| formula | symmetry | case | functional | theoretical band gap [eV] | experiment |
|---|---|---|---|---|---|
| Ba3La2PuTe6 | C2/m | - | HSE06 hybrid DFT | 0.0 | - |
| Al6Ba3O16Si2 | C2 | - | HSE06 hybrid DFT | 6.0 | - |
| C6H6N2O4S | P21 | - | r2SCAN+rVV10 | 3.2 | - |
| Zr3V3C5N | P4/mmm | on the lattice of Ti3V3C5N | HSE12 | 0.0 | - |
| Rb2NpSi3O9 | P63/m | - | HSE06 hybrid DFT | 4.0 | - |
| C16H20CuMo6N6O22 | P-1 | - | HSE06 hybrid DFT | 3.8 | - |
| RbSe2Tl | I4/mcm | - | HSE06 hybrid DFT | 1.9 | - |
| trimagnesium dinitride (Mg3N2) | P63/mmc | -2.25% biaxial strain in the (0001) plane, other dimensions held | TPSS | 1.6 | unstrained Mg3N2 (Ia-3): band gap 2.8 eV |
| As5Ba4P7 | P1 | - | HSE06 hybrid DFT | 1.9 | - |
| In3SbTe3 | Cm | - | r2SCAN+rVV10 | 0.4 | - |
| Cd2MgHg2ZnS6 | Cm | -3% biaxial strain in the (001) plane, other dimensions held | HSE06 hybrid DFT | 2.0 | - |
| Tl3SCl | C2/m | - | HSE06 hybrid DFT | 0.6 | - |